DFT results

formula  space group  case  theory  remark  result  observed
ThHg  P4/mmm  -  DFT-PBEsol  -  ωln 8.3 meV; London magnetic penetration depth of the defect-free crystal 41 nm; intrinsic coherence length ξ0 1604 nm; λ × mean-squared phonon energy 40 meV²  -
Ba2IrAl  R3m, No. 160  -  DFT (r2SCAN)  -  average volume per atom 37.3 Å³/atom  -
Ni2AuIn3  Cmmm, No. 65  -  DFT-PBE  -  maximum distance from Au to its first-shell neighbors 2.876 Å  -
LiNi2FeO4  I4/mmm, No. 139  -  r2SCAN+U fit to orders  -  magnon bandwidth W from a fit to the energies of magnetic configurations 122 meV; Weiss temperature θ from a fit to spin-configuration energies -562 K; mean-field Néel temperature T_N from energy mapping 678 K  -
WO2I2  I4/mmm  -  vdW-DF-cx  -  area-normalized exfoliation energy 17.7 meV/Å^2  -
CsSnBr2Cl  P4/mmm, No. 123  -  r2SCAN+rVV10  -  average volume per atom 36.8 Å³/atom  -
LiNiO2 (lithium nickel dioxide)  P21/c, No. 14  -  r2SCAN+rVV10  -  ΔHf -1.59 eV per atom  LiNiO2 (R-3m): formation enthalpy = -593.2 kJ/mol (powder, 298 K, high-temperature oxide melt drop solution calorimetry)
bcc molybdenum  -  +1.6% biaxial (001) strain at constant perpendicular cell length  DFT (r2SCAN)  -  e-ph resistivity at 300 K (I ∥ ab) 6.226 μΩ·cm; c-axis resistivity due to electron-phonon scattering at 300 K 6.145 μΩ·cm; e-ph coupling constant 0.442; electronic mean free path at T = 300 K 12.17 nm  unstrained Mo (Im-3m): electron–phonon coupling constant = 0.41 (by McMillan's formula, inverted McMillan formula from Tc and the Debye temperature); unstrained Mo (bcc, Im-3m): resistivity = 5 μΩ cm (298 K), resistivity = 5.2 μΩ cm (273 K)
MgZnO2  P3m1  +1% biaxial strain in the (0001) plane  DFT-PBE  -  total energy per atom referenced to zero strain 1.557 meV/atom; mean in-plane stress σ∥ (positive = tensile) 1.935 GPa  -
BaH2TeO2F4  Pmn21  -  DFT (r2SCAN)  -  ρ 4.56 g/cm3; energy above the convex hull of competing phases 38 meV/atom; E_coh 4.09 eV per atom  -
CsGaGe2O6  C2221, No. 20  -  DFT (r2SCAN)  -  average volume per atom 17.9 Å³/atom  -
Mg-doped InP (10^15.4 cm⁻³) grown at 600 °C with an anion share of 0.7  -  -  HSE (33% exact exchange) defect energies in mass action  an upper limit  log10 of the compensating charge density in cm⁻³ 12  -